Calculated properties

| Crystal | Space group | System | Theory | Remark | Result | experimental value |
|---|---|---|---|---|---|---|
| Ni2Si on a Si(100) substrate, with segregated Ga | - | - | r2SCAN | - | interface energy 1.20 J/m² | - |
| Hf3Nb4N7 | C2/m, No. 12 | - | vdW-DF-C09 | - | density of electronic states g(E) within roughly 0.4 eV on either side of the Fermi level 0.276 states/eV per atom | - |
| Pd4Au3Sb2 | C2/m | - | r2SCAN | - | Au–Au nearest-neighbor distance 2.71 Å; dNN(Pd–Sb) 2.72 Å; dNN(Pd–Au) 2.85 Å | - |
| MgRh3B | P63/mmc | - | r2SCAN | - | C_abs/V of a small sphere in water (400–700 nm) 15 μm²/μm³; C_abs/V of a small sphere in water (700–1350 nm) 4.8 μm²/μm³ | - |
| Na3NdSc2Te6 | C2/m, No. 12 | Na on the Nd site (Na(Nd)) | r2SCAN+rVV10 with HSE06 band edges | further charges may be stable; 4f levels left out | (-/2-) charge transition level above the VBM 0.15 eV; (-/2-) charge transition level below the CBM 1.37 eV | - |
| RbPuGeS3 | P21/m | - | r2SCAN+rVV10 | - | net magnetization 0.83 Bohr magnetons per atom | - |
| Ag3(PO4)2 | P-1, No. 2 | - | HSE06 | - | theoretical smallest direct band-gap energy Eg,dir 1.14 eV | - |
| V2CrFe | Fm-3m, No. 225 | (110) slab, non-spin-polarized | PBEsol | - | surface formation energy 3.31 J/m² | - |
| YRh2Ga | Fm-3m | - | r2SCAN | - | volume per atom 16.5 Å^3/atom | - |
| calcite calcium carbonate | - | under 16 GPa | MS0 | - | volume per atom 10.8 Å^3/atom | CaCO3 (R-3c) at ambient pressure: volume = 12.24 Å³/atom (diffraction) |
| La2Rh2Ag | Immm, No. 71 | - | r2SCAN | - | ħω_p 3.66 eV; RMS Fermi velocity 4.33 ×10⁵ m/s; electrical resistivity times electron MFP 17.1 ×10⁻¹⁶ Ω m²; plasma frequency along the direction where it is lowest 3.32 eV; plasma frequency along the direction where it is highest 3.87 eV; figure of merit ρλ along the optimal transport axis 15.1 ×10⁻¹⁶ Ω m² | - |
| In2S3 | Pbam | - | HSE06 | - | theoretical bandgap 2.11 eV | In2S3 (β, I41/amd): band gap = 2.0 eV |